DFT results

Ba4NiSbO8 (Cmmm) by r²SCAN+U and HSE06 => highest polar LO phonon frequency 640 cm-1
AuAg (Pmma, #51), 1 + 1 superlattice by r2SCAN meta-GGA => density ρ 14.53 g/cc, mean nearest-neighbour (NN) spacing 2.851 Å, unit cell dimension a 4.814 Å, lattice parameter b 2.851 Å, lattice parameter c 5.077 Å, avg. distance from Ag to its 12 NNs 2.909 Å
sylvanite (AuAgTe4) by HSE06 hybrid DFT => unit cell dimension a 9.018 Å, lattice parameter b 4.657 Å, lattice parameter c 10.143 Å, lattice angle β 123.80 degrees [experiment: b = 4.478 Å (X-ray structure refinement, on the paper's own axes)]
W3P8O29 (P-3c1, #165) by r²SCAN+rVV10 => electric field gradient V_zz at W 12.3 ×10²¹ V/m², asymmetry parameter of the electric field gradient at W 0.26
IrPtI6Br (P312, #149) by r²SCAN+rVV10 => convex hull distance ΔE_hull 70 meV atom⁻¹, cohesive energy per atom 2.80 eV atom⁻¹, density ρ 6.26 g/cc, formation energy E_f calculated with spin–orbit coupling (SOC) -0.114 eV atom⁻¹
In2VZr3C2 (P3m1, #156) by r2SCAN meta-GGA => logarithmic volume derivative of the magnetic moment 3.69, bulk modulus of elasticity 122 GPa
MgWO4(−111) (wolframite type) covered by Mo(110) by r²SCAN+rVV10 with HSE06 band edges => barrier height Φ_Bn 0.989 eV
RhSr3NaO6 (R-3c, #167) by r2SCAN meta-GGA (remark: without LO-TO splitting) => ω_max(Γ) 616 cm-1